First-principles data

Experiment gives CdIn2Se4 (α, P-42m) an electron mass of 0.15 m_e (300 K, thermoelectric power).
Task: estimate the DFT-r2SCAN result for β-cadmium indium selenide (No. 82).
Answer: electron effective mass 0.14 electron masses

Q: What does DFT-r2SCAN give for Rb2BeP2 (No. 36)?
A: The formation energy is -0.52 eV per atom.

Task: estimate the DFT-r2SCAN result for Cs2PdC2 (No. 164).
Answer: density 4.46 g/cm³, energy above competing phases 0 meV/atom and cohesive energy 4.19 eV/atom

Task: estimate the DFT-r2SCAN result for TiNbC2 (No. 166).
Answer: density 6.39 g/cm³, cohesive energy 7.43 eV/atom and states at Fermi level 0.30 per eV per atom

Task: estimate the DFT-r2SCAN result for VMn2B3 (No. 63).
Answer: density 6.25 g/cm³, cohesive energy 5.53 eV/atom and states at Fermi level 0.328 per eV per atom

Q: What does DFT-PBEsol give for InB2N3 (No. 156)?
A: The volume is 8.7 Å³ per atom.

Experimentally, MgGeO3 (R-3) has a volume of 9.67 Å³/atom (diffraction).
Task: estimate the DFT-r2SCAN result for ilmenite-type magnesium metagermanate.
Answer: volume 9.7 Å³ per atom

Task: estimate the r²SCAN+rVV10 result for NiFeO2(OH)2 (No. 1).
Answer: calculated band gap 0.75 eV

Experiment gives MgF2 (P42/mnm) a thermal conductivity of 14.6 W/(m K) (Kodak Irtran 1), a thermal conductivity of 21 W/(m K) (single crystal, in the basal plane) and a thermal conductivity of 21 W/(m K) (rutile, single crystal, along c, 300 K).
Q: What does DFT-PBEsol give for rutile magnesium fluoride?
A: The lowest optical phonon at the zone centre (negative if imaginary) is 84.11 cm⁻¹, the mean lattice thermal conductivity at 300 K is 19.63 W/(m K), the lattice thermal conductivity across the c axis at 300 K is 16.27 W/(m K), the lattice thermal conductivity along the c axis at 300 K is 26.34 W/(m K) and the mean lattice thermal conductivity at 300 K with a single isotope of each element is 19.91 W/(m K).

Q: What does r²SCAN+rVV10 give for cesium tetraiodoaluminate (CsAlI4) (No. 82)?
A: The formation energy is -1.18 eV per atom.

Q: What does AM05 give for W (Im-3m)?
A: The density of states within about 0.4 eV of the Fermi level is 0.491 states/eV per atom.

In the lab, ScNiSb (F-43m) shows a band gap of 0.38 eV (Arrhenius fit of resistivity).
Q: What does GW (G0W0@PBEsol) give for half-Heusler ScNiSb (No. 216)?
A: The calculated band gap is 0.62 eV.

Task: estimate the HSE (32% exact exchange) result for sulfur in Al42Ga6N48.
Answer: energy over the unstrained binaries 4 meV per cation

Task: estimate the r²SCAN+rVV10 result for Tl2Pt3SeS3 (No. 2).
Answer: formation energy -0.45 eV per atom

In the lab, BiBr3 (P21/c) shows a formation enthalpy of -276.1 kJ/mol, or -0.7154 eV/atom (298 K).
Task: estimate the HSE06+D3 result for bismuth tribromide (BiBr3) (No. 167).
Answer: formation energy -0.73 eV per atom

Task: estimate the DFT-r2SCAN result for LiMgTiRuO6 (R3).
Answer: magnetic moment 0.00 μB per atom

Task: estimate the GLLB-SC result for InGaN2 (No. 156).
Answer: electron effective mass 0.10 electron masses

In experiments on AgBi3S5 (C2/m), the band gap is 0.6 eV (polycrystal, 295 K, diffuse reflectance absorption edge).
Task: estimate the DFT-HSE06 result for pavonite (AgBi3S5).
Answer: calculated band gap 1.07 eV

Q: What does r²SCAN+rVV10 give for CsTaS3 (No. 186)?
A: The magnetic moment is 0.00 μB per atom.

Task: estimate the DFT-PBE result for yttrium dioxymonocyanamide (Y2O2(CN2)) (No. 194).
Answer: density 4.19 g/cm³ and cohesive energy 6.89 eV/atom

Task: estimate the the learned potential PET-MAD, at its own relaxed structure and not DFT's result for Th3Be2P3H (No. 189).
Answer: volume in a learned potential, at its own relaxed structure 18.03 Å³ per atom, formation energy in a learned potential, at its own relaxed structures -1.091 eV per atom and energy above rivals in a learned potential, at its own relaxed structures 99 meV per atom

Task: estimate the DFT-r2SCAN result for Ac4As3Br (Pm-3m).
Answer: phonon-limited resistivity at 300 K 29.5 μΩ cm

Q: What does r²SCAN+rVV10 give for B5PSe2S2 (P3m1)?
A: The magnetic moment is 0.00 μB per atom.

Q: What does DFT-r2SCAN give for Np2Ti (P6/mmm)?
A: The largest atomic moment is 2.54 μB, the magnetisation is 0.00 T, the size of the spin polarisation at Fermi level is 0.0 % and the lead of parallel spins over the best other order is -165 meV per magnetic atom.

Q: What does DFT-r2SCAN give for TiHfCAs (No. 123)?
A: The bulk modulus is 162 GPa.

Q: What does r²SCAN+rVV10 give for NiGeSe (No. 31)?
A: The density is 7.05 g/cm³, the cohesive energy is 4.23 eV/atom and the states at Fermi level is 0.254 per eV per atom.

Task: estimate the PET-OMat-S+D3(BJ) (machine-learned potential) result for a two-dimensional crystal of epsilon-indium monoselenide (2-layer-thick film).
Answer: cleavage energy 0.31 J/m²

Task: estimate the r²SCAN+rVV10 result for K3NiO3 (No. 12).
Answer: magnetic moment 0.00 μB per atom

Measurements on Ba (Im-3m) find a volume of 62.50 Å³/atom (5 K, diffraction).
Task: estimate the PET-OMAD-S (machine-learned potential) result for Ba (Fm-3m).
Answer: volume 58.6 Å³ per atom

Q: What does DFT-r2SCAN give for V5C3H2 (No. 166)?
A: The formation energy is -0.55 eV per atom.

Task: estimate the DFT-r2SCAN result for Fe7As (Im-3m).
Answer: formation energy -0.03 eV per atom

Q: What does DFT-PBE give for MgZnO2 (No. 166) ((0001) in-plane biaxial strain of +1%) (remark: doubtful)?
A: The hole mass (harmonic mean over directions) is 1.127 m_e.